Computed values

Experiment gives MnPSe3 (rhombohedral van der Waals layered, R-3) a band gap of 2.27 eV (optical absorption). We ran HSE on MnPSe3 (space group C2/m) and found that its theoretical direct gap E$_g$^dir is 2.35 eV.

When Li$_3$LaTi$_2$Ta$_2$O$_{12}$ (space group Pn-3, No. 201) is calculated with HSE, the theoretical direct gap E$_g$^dir is 3.93 eV, the theoretical band gap including spin-orbit coupling is 3.88 eV, the calculated density is 6.26 g/cc and the formation energy with respect to competing phases is 42 meV/atom.

When CsLi$_2$Bi (space group P-3m1, No. 164) is calculated with r2SCAN+rVV10, the theoretical direct gap E$_g$^dir is 0.31 eV.

When Rb2Sn(IO3)6 (space group R-3) is calculated with HSE, the theoretical direct gap E$_g$^dir is 4.77 eV, the theoretical band gap including spin-orbit coupling is 4.53 eV and the theoretical E$_g$^dir (with SOC) is 4.71 eV.

As measured, KF (Fm-3m) has a band gap of 10.8 eV. We ran HSE06+D3 on rock-salt potassium fluoride and found that its theoretical direct gap E$_g$^dir is 8.43 eV.

When CaYAgSe$_3$ (space group C2/m, No. 12) is calculated with HSE, the theoretical direct gap E$_g$^dir is 1.46 eV and the theoretical band gap including spin-orbit coupling is 1.39 eV.

When LiIn2S3I (space group Cm) is calculated with r2SCAN+rVV10, the theoretical direct gap E$_g$^dir is 1.70 eV and the theoretical band gap including spin-orbit coupling is 1.61 eV.

We ran HSE on Ce(NH3)3Cl3 (space group P-1) and found that its theoretical direct gap E$_g$^dir is 4.77 eV.

As measured, LiInTe2 (I-42d) has a band gap of 1.46 eV (chalcopyrite). We ran G₀W₀@PBE on chalcopyrite lithium indium ditelluride (space group I-42d, No. 122) (on the r2SCAN+rVV10 structure) and found that its theoretical direct gap E$_g$^dir is 2.49 eV.

When GdCuS2 (space group P21/c) is calculated with HSE, the theoretical direct gap E$_g$^dir is 2.19 eV and the theoretical band gap including spin-orbit coupling is 2.19 eV.

When Ac$_3$Si$_6$N$_{11}$ (space group Pmmn, No. 59) is calculated with HSE, the theoretical direct gap E$_g$^dir is 4.36 eV and the theoretical band gap including spin-orbit coupling is 4.06 eV.

When NdHo$_3$S$_6$ (space group P2$_1$/m, No. 11) is calculated with HSE (remark: 4f levels left out), the theoretical direct gap E$_g$^dir is 1.80 eV.

When ZnS2 (Pa-3) is measured, the band gap is 2.7 eV. We ran HSE on zinc disulfide (space group Pa-3, No. 205) and found that its theoretical direct gap E$_g$^dir is 2.86 eV and its theoretical band gap including spin-orbit coupling is 2.50 eV.

When Ba2Cu2ThSe5 (space group C2/m) is calculated with HSE, the theoretical direct gap E$_g$^dir is 1.48 eV, the theoretical band gap including spin-orbit coupling is 1.29 eV and the theoretical E$_g$^dir (with SOC) is 1.47 eV.

When KPaO$_2$Se (space group P4mm, No. 99) is calculated with HSE, the theoretical direct gap E$_g$^dir is 3.30 eV, the theoretical band gap including spin-orbit coupling is 2.58 eV and the theoretical E$_g$^dir (with SOC) is 3.08 eV.

We ran HSE on I-Cu2MoS4 (space group I-42m) and found that its theoretical direct gap E$_g$^dir is 2.25 eV and its theoretical band gap including spin-orbit coupling is 1.89 eV.